First-principles data

1. Fe3O6Ti in R3: r²SCAN cell volume per atom 10 Å³/atom
2. Ag2GeRaS4 in I222: GGA-PBEsol theoretical smallest valence-to-conduction band separation at the same k-point 0.71 eV
3. manganous oxide in Pmn21: PBE+U cell volume per atom 15 Å³/atom [observed: MnO (Fm-3m): volume = 10.96 Å³/atom (diffraction)]
4. KCrAs2S7 in C2: mBJ maximum local spin moment 2.693 Bohr magnetons
5. H2NiTc in R-3m: r²SCAN ΔHf 0.1 eV/atom
6. Ge2Ir2Lu in I4/mmm: r²SCAN ρ 13.63 g/cc, ΔE vs. competing phases 92 meV per atom, atomization energy per atom 6.01 eV/atom, electronic density of states at the Fermi level N(EF) 0.31 per eV per atom
7. B2O7Si2 in Cc: r²SCAN ρ 2.49 g/cc, ΔE vs. competing phases 51 meV per atom, atomization energy per atom 6.53 eV/atom
8. indium(II) telluride in P63/mmc: HSE net spin moment 0.0 μB per atom
9. HfSeTe in P3m1, sheet, 1 layer: PBE+D3(BJ) cleavage energy 0.5 J/m²
10. IrNb in P4/mmm: DFT-LDA lowest ω_opt(Γ) (< 0 if imaginary) 151.5 cm^-1
11. MnNi3O4 in Cmmm: r²SCAN+U cell volume per atom 10 Å³/atom
12. LiNaO6V2 in C2: r²SCAN ΔHf -2.5 eV/atom